Simulation summary

κ-Fe3AlC by DFT-r2SCAN (remark: doubtful) -> V/N 10.9 A^3/atom
MgMn2Cl6 [C2/m] by r2SCAN+rVV10 -> ρ_calc 2.86 g/cc, ΔE vs. competing phases 0 meV/atom, cohesive energy 3.70 eV/atom
Ni3 O2 Pb2 [R-3m] by DFT-PBEsol -> lowest Γ-point phonon frequency excluding acoustic modes (imaginary reported as negative) -45.53 cm-1
zavaritskite (BiOF) [P4/nmm] by r2SCAN+D4 -> magnetization M 0.00 μB/atom
Co1 Si1 V1 [F-43m] by PET-OMAD-S (machine-learned potential) -> V/N 12.9 A^3/atom [measured: Co1 Si1 V1 (Pnma): volume = 12.23 Å³/atom (293 K, diffraction)]
As2 Ga2 In1 P1 [I-4m2] by PET-OMat-S (machine-learned potential) -> enthalpy of formation -0.29 eV/atom
Ba2VO3N [Pnma] by DFT-r2SCAN -> V/N 17.4 A^3/atom
Ag1 Ca1 Sb1 [P63mc] by DFT-HSE06 -> calculated energy gap 0.56 eV
Ce1 Nb4 Ru5 [P4/m] by DFT-r2SCAN -> ρ_calc 10.11 g/cc, ΔE vs. competing phases 129 meV/atom, cohesive energy 6.34 eV/atom, Fermi-level density of states 1.10 per eV per atom
Br4 F2 Sc1 Zr1 [Cmmm] by r2SCAN+rVV10 -> ρ_calc 4.11 g/cc, ΔE vs. competing phases 12 meV/atom, cohesive energy 4.77 eV/atom
Al4 Ni1 Sc2 Si2 [I4/mmm] by DFT-r2SCAN -> ρ_calc 3.51 g/cc, cohesive energy 4.64 eV/atom, Fermi-level density of states 0.32 per eV per atom
Ga1 Sb1, [111] axis strained uniaxially by +0.75% by DFT-r2SCAN -> V/N 29.0 A^3/atom
Ba1 F6 Lu1 Rb1 [P312] by r2SCAN, of the electrons alone, at long wavelengths -> refractive index 1.427, birefringence δ 0.028
Ag1 Al3 Ni1 [P3m1] by PET-OMat-S (machine-learned potential) -> C44 61.30 GPa, Poisson's ratio (Voigt–Reuss–Hill average) 0.256, longitudinal wave velocity of the polycrystalline aggregate 6.067 km/s, polycrystalline shear wave velocity 3.474 km/s, Θ_D (elastic) 459.1 K
ZnI2O6 [P3], sheet, 1 layer by PBE+D3(BJ) -> cleavage energy 0.80 J/m²
WRuCuAl5 [P4/mmm] by DFT-PBE -> calculated energy gap 0.00 eV